DFT results

DFT (r2SCAN) run on Mo3FeB3 in Cmcm finished: magnetic polarization J = 0.27 T, spin polarisation at the Fermi level = -15 %
DFT (r2SCAN) run on K3Sr(PO4)2 in C2/m finished: net spin moment = 0.00 μ_B/atom
DFT (r2SCAN) run on Y3PdAl5 in P-62m finished: mean atomic volume = 20.6 Å3/atom
PBEsol+D3 run on Cd2HgSe2Te in Imm2 finished: ΔHf = -0.31 eV per atom
DFT (r2SCAN) run on Li2IrCuH6 in P-3m1 finished: ΔHf = -0.32 eV per atom
HSE06+D3 run on AgH4WNS4 in I-4 finished: calculated minimum direct band gap = 2.843 eV, median optical transition energy = 6.311 eV
r²SCAN+D3(BJ) run on HfZr3O8 in C222, neutral Hf interstitial, 36-atom cell, from the pure elements (remark: doubtful: it includes the strain energy of another functional's geometry) finished: ΔEf = 3.82 eV
DFT (r2SCAN) run on GeS in Fddd finished: mean atomic volume = 21.5 Å3/atom [experiment: GeS (Pnma): volume = 20.48 Å³/atom (diffraction)]
DFT (r2SCAN) run on InAl4PAs4 in R3m, +1.5% uniaxial strain along [0001], other dimensions held finished: min. optical phonon freq. at Γ (imag. as negative) = 44.38 cm^-1, ⟨ε∞⟩ = 8.690, static refractive index n(0) averaged over directions = 2.948
DFT (r2SCAN) run on Zr2PdN in Cmcm finished: perceptual lightness L* = 78, a* coordinate in CIELAB color space = 0.00, b* value = 7, chroma in the CIE L*a*b* colour space = 7
r²SCAN+U run on CaLa2CoO6 in P-1 finished: O 2p electron count per atom (filled states) = 4.9, occupied O 2p band center relative to the valence band maximum = -1.87 eV
DFT (r2SCAN) run on Ca6Mg7 in R-3m finished: shortest Mg–Mg distance = 3.15 angstrom, NN Ca–Mg separation = 3.49 angstrom, shortest Ca–Ca distance = 3.53 angstrom
DFT (r2SCAN) run on (201) MgAg6Sn surface in Pmm2 finished: surface formation energy = 0.77 J m-2
DFT (r2SCAN) run on YGeF7 in P2_1 finished: Y RMS displacement per axis at 0 K = 0.035 angstrom, Ge RMS displacement per axis at 0 K = 0.034 angstrom, F RMS displacement per axis at 0 K = 0.064 angstrom
DFT (r2SCAN) run on Sc2PdAg in P4/mmm finished: ΔHf = -0.58 eV per atom
DFT (r2SCAN) run on Li2Tl2STe3 in C2, +0.5% biaxial strain in the (001) plane finished: strain energy Es = 0.196 meV per atom, average in-plane stress (tensile positive) = 0.200 GPa
r²SCAN+U run on MnHfSb2O8 in Cmmm finished: F_vib(50 K) = 69 meV per atom, F_vib(100 K) = 68 meV per atom, F_vib(200 K) = 60 meV per atom, F_vib(298 K) = 44 meV per atom, F_vib(600 K) = -38 meV per atom, F_vib(1000 K) = -202 meV per atom
rev-vdW-DF2 run on SrCa3Pt in Pm-3m, point defect Ag_Pt, 25% Ag finished: density of electronic states g(E) within roughly 0.4 eV on either side of the Fermi level = 0.697 states/eV per atom
DFT (r2SCAN) run on Nb2Rh3In in P4/mmm finished: ħω_p (intraband, unscreened) = 5.59 eV, minimum principal-axis bare plasma energy ħω_p,min = 5.14 eV, lowest plasmon energy = 12.32 eV, plasmonic quality factor −ε1/ε2 at 633 nm = 0.00, solar absorptance at zero transmittance = 38 %, T_lum (film thickness 10 nm) = 16 %
DFT (r2SCAN) run on ZrFeSb in P6_3mc finished: NN Fe–Sb separation = 2.63 angstrom, NN Zr–Fe separation = 2.72 angstrom
r²SCAN+rVV10 run on La3InSe2 in Immm finished: real permittivity ε′ at 633 nm = -0.94, dielectric loss factor ε″ at 633 nm wavelength = 9.4
DFT-PBEsol run on KSnS3 in P-1 finished: min. optical phonon freq. at Γ (imag. as negative) = 58.30 cm^-1, ⟨ε∞⟩ = 5.489, static refractive index n(0) averaged over directions = 2.343
r²SCAN+D3(BJ) run on SrV2PdO8 in P-3 finished: calculated minimum direct band gap = 2.291 eV
r²SCAN+rVV10 run on RbLi2InCl6 in R-3 finished: Rb 4p electron count per atom (filled states) = 6.0, occupied Rb 4p band center relative to the valence band maximum = -8.38 eV, In 5s electron count per atom (filled states) = 0.8, occupied In 5s band center relative to the valence band maximum = -5.56 eV, In 5p electron count per atom (filled states) = 1.4, Cl 3p electron count per atom (filled states) = 5.6